Compound, Symmetry, Case, Functional, Remark, Atomic volume [Å³ per atom], lab value
ZnNbMg14, No. 38, -, r2SCAN, -, 21.3, -
HgF2, No. 136, -, r2SCAN, -, 16.7, HgF2 (Fm-3m): volume 14.17 Å³/atom (diffraction)
In3ScS6, No. 146, -, r2SCAN, -, 22.1, -
Cr4NbTi, No. 216, -, MS1, -, 13.3, -
Y5Hf3N8, R-3m, -, r2SCAN, -, 13.3, -
Al7InN5AsP2, No. 6, +1% uniaxial strain along [010], r2SCAN, -, 14.6, -
C16H26Co2O4P2, No. 2, -, r2SCAN+rVV10, -, 9.8, -
GaInTe2, No. 186, -, HSEsol, -, 32.8, -
wurtzite BeO, -, -0.75% biaxial strain in the (11-20) plane, LDA, -, 6.7, unstrained BeO (P63mc): volume 6.90 Å³/atom (diffraction)
CdHfPd2, Fm-3m, -, HSE06, -, 17.4, -
GaMg3, No. 221, -, PBEsol, -, 20.0, -
W4GeSi7, No. 99, -, r2SCAN, -, 13.6, -
NiW2TiSi4, No. 6, +2.4% uniaxial strain along [010], PET-OMat-S (machine-learned potential), doubtful: it relaxed to a cell whose proportions differ from the given one's by over 8%, 14.0, -
LaSb3Se6, No. 11, -, r2SCAN+rVV10, -, 28.8, -
ZnAuTi4C2, No. 187, -, r2SCAN, -, 13.8, -
ZrTi2Sr3O9, No. 164, -2.4% biaxial strain in the (0001) plane, r2SCAN, -, 12.3, -
Ta2Pd9Te, P4/mmm, -, r2SCAN, -, 15.9, -
InAg2La2, No. 127, -, r2SCAN, -, 27.3, -
rock-salt GeS, -, -, r2SCAN, -, 19.6, GeS (Pnma): volume 20.48 Å³/atom (diffraction)
CeRh3, Pm-3m, -, optB86b-vdW, -, 16.4, volume 16.28 Å³/atom (diffraction)
γ-Mg2SiO4, -, -, r2SCAN+D3(BJ), -, 9.3, volume 9.36 Å³/atom (diffraction)
InCuY2O5, No. 156, -, LDA+U, -, 13.0, -
AlIn2As3, No. 9, -, r2SCAN, -, 26.4, -
ZrBa2PoO6, No. 225, -, r2SCAN, -, 16.0, -